{"compound": "Sr2(HF)2(HF2)2(PF6)F", "space_group": "No. 91", "method": "r²SCAN", "number of 3p electrons per phosphorus atom in filled states": 0.8, "band center ε_3p − E_VBM of occupied P states [eV]": -5.50, "number of 1s electrons per hydrogen atom in filled states": 0.3, "band center ε_1s − E_VBM of occupied H states [eV]": -4.74, "number of 2p electrons per fluorine atom in filled states": 5.6, "band center ε_2p − E_VBM of occupied F states [eV]": -1.59}
{"compound": "SnNbS2", "space_group": "No. 187", "method": "r²SCAN", "wavelength of the reflectance dip [nm]": 460, "minimum reflectance of the dip [%]": 42}
{"compound": "PuGa2", "space_group": "P6/mmm", "method": "r²SCAN", "wavelength of the reflectance dip [nm]": 530, "minimum reflectance of the dip [%]": 38}
{"compound": "Ti2Ta2In", "space_group": "No. 139", "method": "r²SCAN", "unscreened plasma energy of the conduction electrons [eV]": 4.47, "lowest bare plasma energy over all polarisations [eV]": 1.90, "lowest bulk plasmon energy [eV]": 18.79, "plasmonic quality factor −ε1/ε2 at 633 nm": 0.22, "solar absorptance at zero transmittance [%]": 42, "daylight transmittance of a 10 nm film [%]": 26}
{"compound": "CoU2O6", "space_group": "No. 150", "system": "absolute temperature 600 K", "method": "r2SCAN+U", "cubic anharmonic force as a percentage of the harmonic force at classical thermal displacements": 21, "percentage share of four-phonon interactions in the scattering of heat-conducting phonons": 6, "tunnelling contribution as a percentage of thermal conductivity": 28}
{"compound": "NaMgPSO3·9H2O", "space_group": "No. 4", "method": "r2SCAN+rVV10", "number of 3p electrons per sulfur atom in filled states": 4.8, "band center ε_3p − E_VBM of occupied S states [eV]": -0.88}
{"compound": "Ca16Mg12Ga", "space_group": "No. 8", "method": "r²SCAN", "Ca 3d PDOS at EF (states/eV/Ca atom)": 0.77, "Ga 4s PDOS at EF (states/eV/Ga atom)": 0.026, "Ga 4p PDOS at EF (states/eV/Ga atom)": 0.66}
{"compound": "rock-salt ThC", "space_group": "Fm-3m", "method": "GGA-PBEsol", "formation enthalpy [eV/atom]": -0.28, "lab value": "formation enthalpy = -123.8 kJ/mol, or -0.6418 eV/atom (298 K, standard enthalpy of formation)"}
{"compound": "wurtzite GaAs", "space_group": "P63mc", "system": "V on Ga's site", "method": "r2SCAN with HSE06 band edges", "luminescence band width at room temperature for capture of a hole by the defect with charge -1 [eV]": 0.20}
{"compound": "Mg5In6", "space_group": "C2/m", "method": "r²SCAN", "mean atomic volume [Å³ per atom]": 23.9}
{"compound": "NaNbWO6", "space_group": "No. 113", "method": "GW (G₀W₀@r2SCAN)", "calculated direct gap Eg,dir [eV]": 3.941, "median photon energy hν for optical transitions [eV]": 7.588}
{"compound": "BaLa2In2S7", "space_group": "Pbam", "system": "electrons", "method": "r2SCAN with spin–orbit coupling", "Seebeck coefficient at room temperature and a carrier concentration of 1e+18 cm⁻³ [μV K⁻¹]": -327, "Seebeck coefficient at room temperature and a carrier concentration of 1e+19 cm⁻³ [μV K⁻¹]": -147, "Seebeck coefficient at room temperature and a carrier concentration of 1e+20 cm⁻³ [μV K⁻¹]": -53}
{"compound": "Ni6GaAl3", "space_group": "P21/m", "method": "r²SCAN", "mean atomic volume [Å³ per atom]": 11.5}
{"compound": "SrNdAlO4", "space_group": "No. 107", "method": "HSE", "remark": "4f levels left out", "calculated band-gap energy [eV]": 4.72}
{"compound": "Ba2ScNpO6", "space_group": "Fm-3m", "method": "r²SCAN", "ρ [g/cc]": 7.09}
{"compound": "ordered NaBa1.5Ca2.5B3N6(010) slab", "space_group": "No. 10", "method": "r²SCAN", "remark": "may be polar", "E_surf [J/m2]": 1.21}
{"compound": "Y2Ni4ZnSi3", "space_group": "No. 115", "method": "r²SCAN", "mean atoms-in-molecules (AIM) basin volume for Y [Å^3]": 14.4, "mean atoms-in-molecules (AIM) basin volume for Ni [Å^3]": 15.0, "mean atoms-in-molecules (AIM) basin volume for Zn [Å^3]": 13.5, "mean atoms-in-molecules (AIM) basin volume for Si [Å^3]": 15.8}
{"compound": "PdBr2", "space_group": "C2/c", "system": "at 600 K", "method": "r2SCAN+rVV10", "κL [W/(m·K)]": 0.81, "lattice thermal conductivity without isotope scattering [W/(m·K)]": 0.82, "phonon thermal conductivity κph in grains of size 100 nm [W/(m·K)]": 0.77, "thermal diffusivity of the lattice [mm²/s]": 0.53, "isochoric heat capacity per unit volume [MJ/(m³ K)]": 1.53, "heat-capacity-weighted anharmonic linewidth-to-frequency ratio in percent": 4.8}
{"compound": "AgCuCrF6", "space_group": "C2/c", "method": "r2SCAN+U", "C46 [GPa]": -4.3}
{"compound": "CdSb6S8I4", "space_group": "No. 2", "method": "r2SCAN+rVV10 shifted to the HSE06 gap", "refractive index at 589 nm in a direction 51° from the a axis": 2.98, "refractive index at 589 nm in a direction 49° from the a axis": 3.40, "index of refraction at 589 nm for light polarized 38° from the c-axis": 3.61}
{"compound": "rock-salt RaSe", "space_group": "No. 225", "method": "r²SCAN", "ε(0)": 12.3}
{"compound": "Fe3Sn", "space_group": "P63/mmc", "method": "r²SCAN", "remark": "doubtful: it includes the strain energy of another functional's geometry", "formation enthalpy [eV/atom]": 0.08}
{"compound": "La5ZnSe4", "space_group": "No. 139", "method": "r2SCAN+rVV10", "remark": "metallic, and in good metals electrons carry most of the heat", "Pugh's ratio B/G": 2.58, "compressional wave velocity [km s⁻¹]": 4.05, "shear wave velocity [km s⁻¹]": 2.05, "mean sound speed [km s⁻¹]": 2.29, "TD [K]": 224, "κL,min [W/(m·K)]": 0.49}
{"compound": "Ba2AgCuTe2F2", "space_group": "P-4m2", "method": "HSE", "mean atomic volume [Å³ per atom]": 24.3}